{"formula": "H10C4SO2F4 (Pbcm, 84 atoms per cell, 128 K, diffraction)", "source": "experimental", "unit cell volume [Å³]": 825.1}
{"formula": "Pm2O3 (P-3m1, Z = 1, X-ray diffraction)", "source": "experimental", "unit cell volume [Å³]": 74.54}